Values from experiment

Si3N4 (α, P31c, 28 atoms per cell) was studied experimentally, and its unit cell volume equals 292.6 Å³.
As measured, TiIr (tetragonally distorted CsCl type, P4/mmm, 2 atoms per cell) is found to have a unit cell volume of 29.47 Å³.
La2Cu2O5 (Pbam, Z = 2, 10 K, diffraction) was studied experimentally, and its unit cell volume equals 224 Å³.
As measured, HfPo (NiAs type, P63/mmc, 4 atoms per cell, 298 K) is found to have a unit cell volume of 95.79 Å³.
La2Co2O5 (brownmillerite, Pnma, 36 atoms per cell, powder, diffraction) was studied experimentally, and its unit cell volume equals 491.8 Å³.
Rb2LiFeF6 (cubic elpasolite, Fm-3m, Z = 4, high-pressure form) was studied experimentally, and its unit cell volume equals 560.3 Å³.
As measured, HoRh (Pm-3m, 2 atoms per cell, diffraction) is found to have a unit cell volume of 38.51 Å³.
TiO2 (Pnma, 12 atoms per cell, diffraction) was studied experimentally, and its unit cell volume equals 137.2 Å³.
ScB12 (UB12 type, Fm-3m, Z = 4, X-ray powder diffraction) was studied experimentally, and its unit cell volume equals 408.8 Å³.
HoRh (CsCl type, Pm-3m, Z = 1) was studied experimentally, and its unit cell volume equals 38.85 Å³.
ZrZn2 (cubic, Fd-3m, 24 atoms per cell) was studied experimentally, and its unit cell volume equals 403.6 Å³.
As measured, BaAl4S7 (Pmn21, Z = 2, 293 K, diffraction) is found to have a unit cell volume of 542.6 Å³.
Li2MoO4 (R-3, hexagonal axes, 126 atoms per cell, 150 K, diffraction) was studied experimentally, and its unit cell volume equals 1700 Å³.
C12H14CoN4O6 (P-1, 37 atoms per cell, 298 K, diffraction) was studied experimentally, and its unit cell volume equals 366.6 Å³.
As measured, RbI (Fm-3m, 8 atoms per cell, 298 K) is found to have a unit cell volume of 395.4 Å³.
As measured, AgI (P63mc, Z = 2, diffraction) is found to have a unit cell volume of 136.1 Å³.
As measured, Na10Ga6Sn3 (P42/mnm, 76 atoms per cell, diffraction) is found to have a unit cell volume of 1907 Å³.
ZrI3 (hexagonal, P63/mcm, Z = 2) was studied experimentally, and its unit cell volume equals 306 Å³.
As measured, Mg3Au (P-3c1, 24 atoms per cell, diffraction) is found to have a unit cell volume of 473.6 Å³.
Ho2In (P63/mmc, Z = 2, diffraction) was studied experimentally, and its unit cell volume equals 161.2 Å³.
LuRh (CsCl type, Pm-3m, 2 atoms per cell, 298 K) was studied experimentally, and its unit cell volume equals 37.06 Å³.
As measured, Ca3Si4 (hexagonal, P63/m, Z = 6, 300 K) is found to have a unit cell volume of 941.7 Å³.
As measured, C6H4BI (C2/m, 48 atoms per cell, 293 K, diffraction) is found to have a unit cell volume of 631.4 Å³.
K2NiF4 (K2NiF4 type, I4/mmm, Z = 2) was studied experimentally, and its unit cell volume equals 210.5 Å³.